DFT results

Al2 Mo1 Pt1 [P4/mmm] / DFT (LDA) (remark: doubtful: differences from other cells or methods may come from unequal k-meshes, smearings or other settings; without LO-TO splitting) / ω<sub>max</sub>(Γ) 368 1/cm
Ge1 Ir1 [Pnma] / HSEsol / ΔE<sub>f</sub> -0.5 eV per atom; vs experiment: formation enthalpy -66.21 kJ/mol (direct synthesis calorimetry)
Br1 Cl1 Cr1 F1 In1 [Pmmm], 1 + 1 superlattice / DFT-PBEsol / ΔE<sub>f</sub> -1.2 eV per atom
Mo1 Ni3 [Pmmm] / DFT-r2SCAN / aggregate compressional wave velocity V<sub>P</sub> 6.182 km s⁻¹ / polycrystalline transverse sound velocity 3.122 km s⁻¹ / Debye temperature (elastic) 459.5 K